Crystal; Symmetry; Case; Functional; Remark; Result; measured
cubic NaCuTe; F-43m; (100)-oriented surface; r2SCAN+rVV10; -; valence band maximum below the vacuum level 3.22 eV; -
triclinic Au5Si2Bi2; P-1; -; DFT (r2SCAN); -; E_f 0.08 eV atom⁻¹; -
trigonal Cu2CoGaO4; P-3m1; -; r2SCAN+U; -; "energy above hull (E_hull) 21 meV atom⁻¹; mass per unit volume 6.41 g cm⁻³"; -
CrB-type TaB; -; +1.5% shear, axes [100] and [010]; HSE03; -; lowest zone-center optical phonon frequency (negative if imaginary) 166.2 1/cm; -
cubic Ce3CrN; Pm-3m; at the lattice parameters of Ce3AlN; DFT (PBEsol); doubtful; highest spin magnetic moment among all atomic sites 3.639 μ_B; -
ZnBe3Te4; P-43m; electrons; HSE06 + SOC; -; "(S²σ/τ)_max at T = 300 K 14 ×10¹⁰ W/(m K² s); (S²σ/τ)_max at T = 600 K 41 ×10¹⁰ W/(m K² s); (S²σ/τ)_max at T = 900 K 78 ×10¹⁰ W/(m K² s)"; -
Sc4SiTe3; I4/mmm; -; DFT (r2SCAN); -; ρλ product along the least favorable axis 43.1 ×10⁻¹⁶ Ω m²; -
orthorhombic SnGe; Amm2; -1.5% uniaxial deformation along [100]; DFT (r2SCAN); -; "cell parameter a 5.462 Å; b-axis lattice constant 10.72 Å; lattice constant c 6.315 Å; mass per unit volume 6.876 g cm⁻³; mean nearest-neighbor separation 2.731 Å; minimum first-shell coordination distance d_min of Sn 2.753 Å"; -
monoclinic C6H6BrFeNO3S2; P21/c; -; r2SCAN+rVV10; -; "electric field gradient Vzz at N -7.60 ×10²¹ V/m²; asymmetry parameter of the electric field gradient at N 0.03; absolute value of eQV_zz/h at the nitrogen nucleus 3.75 MHz; highest ν_NQR(N) 2.85 MHz; electric field gradient Vzz at Fe 2.79 ×10²¹ V/m²; asymmetry parameter of the electric field gradient at Fe 0.29"; -
Cd3Te2Se; Cc; -; r2SCAN+rVV10; -; constant-volume specific heat capacity at 298 K 0.217 J/g·K; -
Ba(N3)Cl; P21/m; (001) surface, ending in N over 2 N, from the bulk band edges; hybrid DFT (HSE06); -; surface EA 1.45 eV; -
hexagonal MgCdCl2; P63/mmc; -; HISS; doubtful: it includes the strain energy of another functional's geometry; relative total energy (R-3m phase taken as zero) -0.04 meV atom⁻¹; -
tetragonal Ce2PuO4Se; P4/mmm; -; r2SCAN+U; -; "conduction-band density-of-states effective mass 13 m_0; conduction band effective density of states Nc at 300 K 1.2e+21 cm⁻³; energy separation to the next conduction band of the same spin 0.00 eV; effective mass of holes 6.5 m_0; valence-band density-of-states effective mass 8.8 m_0; effective density of states for holes at T = 300 K 6.6e+20 cm⁻³"; -
SrGeMoO5; C2/c; -; r2SCAN+U; -; "energy above hull (E_hull) 0.0 meV atom⁻¹; mass per unit volume 5.19 g cm⁻³"; -
Zn2VO4; Imma; -; r2SCAN+U; -; constant-volume specific heat capacity at 298 K 0.554 J/g·K; -
monoclinic Li4ScOsO6; C2; -; DFT (r2SCAN); -; "antiferromagnetic transition temperature 14 K; magnetic transition temperature from mean-field theory (MFT) 22 K; Curie-Weiss temperature θCW -43 K; magnon bandwidth W 4.8 meV; max. magnon speed 3.0 km s⁻¹; minimum spin-wave velocity 1.3 km s⁻¹"; -
triclinic Fe(SeO4)F; P-1; -; r2SCAN+U; -; "G-modulus 30.8 GPa; Young's modulus 76.9 GPa; ν 0.25; mass per unit volume 3.88 g cm⁻³; bulk modulus under hydrostatic loading 48.1 GPa; A^U 2.6"; -
monoclinic C18H12N6O4Zn; C2; -; r2SCAN+rVV10; -; mass per unit volume 1.75 g cm⁻³; -
tetragonal UPS; P4/nmm; -; DFT (r2SCAN); -; magnetic moment 0.85 μB/atom; saturation moment per atom = 0.3433 μB (single crystal, 20 K, vibrating-sample magnetometry)
trigonal Sn3Pb3Si2; P3m1; +1% (0001) biaxial strain, out-of-plane dimension fixed; PET-OMat-S (machine-learned potential); -; "strain-induced change in total energy 1.685 meV atom⁻¹; average in-plane stress (tensile positive) 0.775 GPa"; -
monoclinic Sr2UF8; C2/m; -; r2SCAN+U; -; "dNN(U–F) 2.19 Å; dNN(Sr–F) 2.40 Å"; -
orthorhombic Cs2CO3; Pnma; -; DFT (r2SCAN); -; "conduction-band density-of-states effective mass 0.58 m_0; conduction band effective density of states Nc at 300 K 1.1e+19 cm⁻³; energy of the next conduction band above the lowest one 0.69 eV; effective mass of holes 14 m_0; valence-band density-of-states effective mass 12 m_0; effective density of states for holes at T = 300 K 1.1e+21 cm⁻³"; -
CdCrO3; P-1; -; r2SCAN+U; -; "effective electron mass at 7° to the [1−1−1] direction 2.0 m_0; effective electron mass at 14° to the [101] direction 3.1 m_0; electron effective mass at 20° from the normal to the ac plane 10 m_0"; -
cubic KRuBr6; F-43m; 99Ru Mössbauer spectrum; r2SCAN+rVV10; -; "Ru IS vs. Ru metal -0.28 mm/s; electric quadrupole interaction parameter eQV_zz for ruthenium 0.00 mm/s; electric field gradient Vzz at Ru 0.014 ×10²¹ V/m²; asymmetry parameter of the electric field gradient at Ru 0.00"; -
monoclinic Ti3Mn5P4; Pm; -; DFT (r2SCAN); -; E_f -0.92 eV atom⁻¹; -
Tm3Rh3Ga8; Immm; -; DFT (r2SCAN); -; "second-order elastic constant C44 51.1 GPa; second-order elastic constant C55 73.9 GPa; second-order elastic constant C66 52.7 GPa"; -
triclinic C14H12N2O; P-1; -; r2SCAN+rVV10; -; "electric field gradient Vzz at O 13.7 ×10²¹ V/m²; asymmetry parameter of the electric field gradient at O 0.23; absolute value of eQV_zz/h at the oxygen nucleus 8.47 MHz; highest ν_NQR(O) 2.51 MHz"; -
HgIn4As4Se; R3m; As on Se's site; r2SCAN+rVV10 with HSE06 band edges; -; "(0/1−) CTL above the VBM 0.03 eV; (0/1−) CTL below the CBM 0.27 eV"; -
tetragonal Ga4GeSb2Te; I-42m; -; GW (G₀W₀@r2SCAN); -; "calculated smallest direct gap 0.92 eV; VBM quasiparticle weight Z 0.76; renormalisation factor Z at the conduction-band minimum 0.76; calculated band gap in the presence of spin-orbit coupling 0.72 eV; calculated smallest direct gap including spin–orbit coupling (SOC) 0.72 eV"; -
tetragonal Hf2AuAl; P4/mmm; -; DFT (r2SCAN); -; "real part of the dielectric constant at a wavelength of 633 nm -2.5; imaginary part of the dielectric function at 633 nm 18"; -
ScInSnF6; P3m1; -; r2SCAN+rVV10; -; incompressibility 22 GPa; -
monoclinic LiCdI3; C2/m; -; r2SCAN+rVV10; -; "energy above hull (E_hull) 42 meV atom⁻¹; cohesive energy per atom 2.39 eV atom⁻¹; mass per unit volume 4.54 g cm⁻³; energy of formation including the spin-orbit interaction -0.916 eV atom⁻¹"; -